DFT results

3R-molybdenum ditelluride ((0001) biaxial strain, ε = +3%) was studied in TM, where its theoretical energy band gap equals 0.4 eV. When MoTe2 (P63/mmc) is measured, the band gap is 0.85 eV (ionic gate spectroscopy).
cubic TiRuRhAl [F-43m] was studied in HSE12s, where its theoretical energy band gap equals 0.5 eV.
hexagonal Gd2Zn6Ge3 [P-62m] was studied in r2SCAN, where its theoretical energy band gap equals 0.0 eV.
monoclinic Sr7Ga16PoTe16Se16 [P2] was studied in HSEsol, where its theoretical energy band gap equals 1.9 eV.
monoclinic CaNa2SiSTe3 [Cm] (in the unit cell of CaAg2SiSTe3) was studied in evGW@r2SCAN, where its theoretical energy band gap equals 3.6 eV.
Within r2SCAN, κ-gallium oxide [Pna21] is found to have a theoretical energy band gap of 3.2 eV. Experiment gives it a band gap of 4.9 eV (κ).
cubic Ag3AsS4 (silver thioarsenate) [P-43n] was studied in HSE06, where its theoretical energy band gap equals 1.4 eV.
trigonal ordered Cs1.5K0.5PoO3 [P-3m1] was studied in HSE06, where its theoretical energy band gap equals 4.3 eV.